Computed values

According to DFT (r2SCAN), Au2SbSe (space group R-3m, No. 166) has a states at Fermi level with spin-orbit coupling of 0.39 per eV per atom.
At the DFT (r2SCAN) level, hexagonal GaTe (space group P63/mmc) shows a theoretical band gap of 0.98 eV. In experiments on GaTe (P63/mmc), the smallest direct gap is 1.45 eV (film, optical transmission).
At the r2SCAN+rVV10 level, hexagonal antiperovskite Ba3SbN (space group P63/mmc) shows an electron effective mass of 0.41 electron masses.
At the DFT (r2SCAN) level, Sc4Pt2Zn5 (space group P2/m) shows a resistivity times mean free path along worst axis of 19.0 ×10⁻¹⁶ Ω m².
At the DFT (r2SCAN) level, InCu3La2 (space group Fmmm, No. 69) shows a theoretical band gap of 0.00 eV.
According to DFT (r2SCAN), ZnS2 (space group Pa-3) has a static dielectric constant of 16.4.
At the r2SCAN+D3(BJ) level, a 2D form of Ti3Te2 (space group I4/mmm, No. 139) (3-layer slab) (remark: doubtful) shows a cleavage energy of 0.67 J/m².
According to DFT (r2SCAN), AlIn2Y2 (space group C2/m, No. 12) has a field gradient Vzz (Al) of 0.99 ×10²¹ V/m², a field gradient's asymmetry (Al) of 0.40, a quadrupole coupling size (Al) of 3.51 MHz and a highest NQR line (Al) of 1.02 MHz.
According to hybrid DFT (HSE06), ZnNbVO6 (space group Cm) has a theoretical smallest direct gap of 4.062 eV.
According to r2SCAN+U, SnCrF5 (space group Immm, No. 71) has a distance to the next valence band of its spin of 0.72 eV.
According to DFT (r2SCAN), Sr2Zn4GaSi3 (space group P-4m2) has a states at the Fermi level of 0.23 per eV per atom.
At the DFT-PBEsol level, Ti6Si2C (space group P4/mmm, No. 123) (remark: without LO-TO splitting) shows a highest zone-center phonon of 721 cm⁻¹.